First-principles data

Calculations on In2Ga2GeSiAs3P (Cm) with hybrid DFT (HSE06) yield a calculated band gap of 1.08 eV. Calculations on Sc₂TeS (R3m, #160) with DFT-PBEsol yield a volume of 20.3 Å³/atom. With DFT (r2SCAN), we obtain for La₈RuGa₂ (C2/m, #12) a field gradient Vzz (Ru) of 8.84 ×10²¹ V/m², a field gradient's asymmetry (Ru) of 0.31, a quadrupole coupling size (Ru) of 98.4 MHz, a highest NQR line (Ru) of 29.0 MHz, a field gradient Vzz (Ga) of -3.72 ×10²¹ V/m² and a field gradient's asymmetry (Ga) of 0.58. Calculations on Ac₃SiSe₂ (Immm, #71) with r2SCAN+rVV10 yield a volume of 32.5 Å³/atom. With r2SCAN+U, we obtain for LaBi3Cr4O12 (Pm) an electrons per atom (filled shells, La 5d) of 1.2, a band centre from the valence band top (filled shells, La 5d) of -3.84 eV, an electrons per atom (filled shells, La 4f) of 0.2, a band centre from the valence band top (filled shells, La 4f) of -2.73 eV, an electrons per atom (filled shells, Bi 6s) of 1.8 and a band centre from the valence band top (filled shells, Bi 6s) of -8.91 eV. With r2SCAN+rVV10, we obtain for C₁₅H₁₇NO₅S₂ (P2₁, #4) a formation energy of -0.27 eV/atom. With DFT (r2SCAN), we obtain for BaPt₂Al (R3̄m, #166) a resistivity times mean free path along worst axis of 32.1 ×10⁻¹⁶ Ω m². With r2SCAN+rVV10, we obtain for CsNd3Se4 (P63/mmc) a contrast of the reflectance between polarisations at 633 nm of 62 points and a redness a* less yellowness b* of 39.6. Calculations on MgZnGa (P6₃/mmc, #194) with DFT (r2SCAN) yield a formation energy of -0.11 eV/atom. Calculations on RhPtAl₂ (Pmmm, #47) with DFT-PBEsol yield a formation energy of -1.01 eV/atom. Calculations on LaCuO₃ (Pbcm, #57) with r2SCAN+D3(BJ) yield a volume of 13.7 Å³/atom. Measurements on LaCuO3 (P4/mmm) find a volume of 11.59 Å³/atom (diffraction). With DFT (r2SCAN), we obtain for Nb₁₂RhPt₃ (Pmmm, #47) a volume of 17.2 Å³/atom. With DFT (r2SCAN), we obtain for the (021) facet of Ga₇BN₈ (Cm, #8) a surface energy of 1.65 J/m2. Calculations on CsLuSe₂ (P6₃/mmc, #194) with r2SCAN+rVV10 yield an energy above hull of 0.0 meV/atom, a cohesive energy of 4.67 eV/atom and a density of 6.34 g/cm³. Calculations on BaPt₂Cu₃ (P6/mmm, #191) with PET-OMat-S (machine-learned potential) yield a shear modulus (Hill average) of 39.91 GPa, a Young's modulus (Hill average) of 105.5 GPa, an elastic constant C11 of 128.5 GPa, an elastic constant C12 of 67.60 GPa, an elastic constant C13 of 81.25 GPa and an elastic constant C33 of 192.0 GPa. With DFT (r2SCAN), we obtain for GeSi₈C (R3m, #160) (+0.5% isotropic strain within the (101̄0) plane) (remark: without LO-TO splitting) a highest zone-center phonon frequency of 731 cm-1.